DFT results

LaScPd2Sn2 [P-3m1] was studied in r²SCAN (remark: metallic, and in good metals electrons carry most of the heat), where its bulk over shear modulus equals 2.21, its longitudinal sound speed equals 4.37 km/s, its transverse sound speed equals 2.32 km/s, its mean sound speed equals 2.59 km/s, its Debye temperature equals 273 K and its minimum lattice thermal conductivity equals 0.63 W/(m K). Within time-dependent LDA, LiB [P63/mmc] is found to have a main peak of electron energy loss by TDDFT of 13.6 eV. C12H16Cl2O2 [No. 14] was studied in r²SCAN+rVV10 shifted to the HSE06 gap, where its refractive index at 589 nm (at 31° from a) equals 1.69, its refractive index at 589 nm (along b) equals 1.71 and its refractive index at 589 nm (at 26° from c) equals 1.77. Within r²SCAN, GaZn11Sc [No. 12] is found to have a formation energy of -0.14 eV/atom. Ni8Si2As [C2/m] was studied in r²SCAN, where its colour CIELAB (L*) equals 78, its colour CIELAB (a*) equals 0.00, its colour CIELAB (b*) equals 7 and its colour CIELAB (C*) equals 7. Within r²SCAN, LiN2HO6 [No. 15] is found to have an electron density of states mass of 6.8 m_e, an effective density of conduction states at 300 K of 4.5e+20 per cm³, a distance to the next conduction band of 0.14 eV, a hole mass of 5.9 m_e, a hole density of states mass of 7.0 m_e and an effective density of valence states at 300 K of 4.6e+20 per cm³. Within r²SCAN, GdOF [No. 129] is found to have a net magnetic moment of 0.00 μB/atom. Within r²SCAN+rVV10, Hf2RbBr9 [No. 13] is found to have an electrons per atom (filled shells, Rb 4p) of 6.0, a band centre from the valence band top (filled shells, Rb 4p) of -9.44 eV, an electrons per atom (filled shells, Hf 5d) of 2.5, an electrons per atom (filled shells, Br 4p) of 5.3 and a band centre from the valence band top (filled shells, Br 4p) of -1.53 eV. Al3GaInN5 [No. 160] (-1.5% biaxial strain in the (0001) plane) was studied in PBEsol (remark: without LO-TO splitting), where its highest zone-center phonon frequency equals 846 cm-1. Within r²SCAN+rVV10, InSe3 [No. 1] is found to have a nearest neighbours (Se–Se) of 2.39 Å and a nearest neighbours (In–Se) of 2.56 Å. Li on the Zn site in Mo2ZnO7 [No. 4] (in the growth that favours it most) was studied in r²SCAN with HSE06 band edges, where its formation energy with Fermi level in mid gap equals 0.80 eV. Within r²SCAN, Zn2Pt7Sr3 [No. 166] is found to have a nearest neighbours (Pt–Zn) of 2.58 Å, a nearest neighbours (Pt–Pt) of 2.77 Å, a nearest neighbours (Sr–Pt) of 3.20 Å and a nearest neighbours (Sr–Zn) of 3.21 Å. the VNb6Tl2Cl18 (10-11) surface [No. 148] (Cl-terminated, with 2 Cl beneath, from the bulk band edges) was studied in HSE06, where its surface electron affinity equals 3.79 eV. Within r²SCAN, a GdSi/Si (110) stack, with interfacial Au is found to have an interface energy of 0.69 J/m². amorphous 31.6In2O3-34.2ZnO-34.2ZrO2 (mol%) was studied in r²SCAN+rVV10 (remark: a learned potential made the glass; this method failed its lab check; its conductivities tend to be low), where its Allen-Feldman thermal conductivity (100 K) equals 0.462 W/(m K), its Allen-Feldman thermal conductivity (150 K) equals 0.617 W/(m K), its Allen-Feldman thermal conductivity (200 K) equals 0.724 W/(m K), its Allen-Feldman thermal conductivity (250 K) equals 0.797 W/(m K), its Allen-Feldman thermal conductivity (400 K) equals 0.907 W/(m K) and its Allen-Feldman thermal conductivity (500 K) equals 0.939 W/(m K). Within r²SCAN, Ga5RuSc6 [No. 65] is found to have a resistivity times mean free path along worst axis of 42.1 ×10⁻¹⁶ Ω m². SnZnSbP [No. 9] was studied in r²SCAN and r²SCAN+rVV10, where its highest polar longitudinal frequency equals 343 cm-1. InF2 [C2/c] was studied in r²SCAN, where its volume equals 16.5 Å³/atom. double hexagonal close-packed La was studied in B3LYP, where its bulk modulus equals 26 GPa. In the lab, it shows a bulk modulus of 24.5 GPa (isothermal, piston-cylinder compression). Within PBEsol, Cd2Mg2KAs3 [No. 166] is found to have a formation energy of -0.44 eV/atom. Ru6Dy2CsGe4As2 [No. 139] was studied in r²SCAN, where its volume equals 20.1 Å³/atom. Tl4SeIF [P21/m] was studied in r²SCAN+rVV10, where its nearest neighbours (Tl–F) equals 2.45 Å, its nearest neighbours (Tl–Se) equals 2.94 Å and its nearest neighbours (Tl–I) equals 3.48 Å. Within r²SCAN, ThPt2Ge2 [P4/nmm] is found to have a mean Bader charge (Th) of 1.96 e, a mean Bader charge (Pt) of -1.22 e and a mean Bader charge (Ge) of 0.24 e. Ga2AlP2Sb [No. 8] was studied in r²SCAN (remark: doubtful), where its static dielectric constant equals 12.1. IrMn2O4 [No. 10] was studied in PBEsol+DMFT, where its largest lasting moment of a d shell in the paramagnet equals 4.804 μB and its largest instantaneous moment of a d shell equals 4.825 μB. Bi2Se2IBr [No. 156] was studied in r²SCAN+rVV10, where its energy above hull equals 10 meV/atom, its cohesive energy equals 2.79 eV/atom, its density equals 6.54 g/cm³ and its formation energy with spin-orbit coupling equals -0.459 eV/atom. Within r²SCAN+rVV10, a-Ge25Se55Te20 (remark: a learned potential made the glass; this method failed its lab check; its conductivities tend to be low) is found to have a Allen-Feldman thermal conductivity (100 K) of 0.117 W/(m K), a Allen-Feldman thermal conductivity (150 K) of 0.124 W/(m K), a Allen-Feldman thermal conductivity (200 K) of 0.127 W/(m K), a Allen-Feldman thermal conductivity (250 K) of 0.129 W/(m K), a Allen-Feldman thermal conductivity (400 K) of 0.131 W/(m K) and a Allen-Feldman thermal conductivity (500 K) of 0.131 W/(m K). Within r²SCAN, Ni12P5 [I4/m] is found to have a volume of 10.8 Å³/atom. When Ni12P5 (I4/m) is measured, the volume is 11.15 Å³/atom (diffraction). Within r²SCAN, the a-Ta0.9Al0.1O2.4/4H-SiC interface (remark: a learned potential made the glass) is found to have an insulator density of 6.53 g/cm³ and an insulator's optical permittivity of 3.79. Within r²SCAN, the beta-Mn-type Ag2Pd3S (111) surface (terminated by 3 Ag, with Ag, 3 Pd (out of Pd3S) and Ag beneath) is found to have a work function of 4.45 eV. RbTi2(PO4)3 [R-3c] was studied in vdW-DF2, where its lattice constant a equals 8.482 Å and its lattice constant c equals 24.060 Å. In experiments on RbTi2(PO4)3 (R-3c), a = 8.35, c = 23.43 Å (rhombohedral). Within LDA, Ge3Si2C [No. 119] is found to have a bulk modulus of 97 GPa.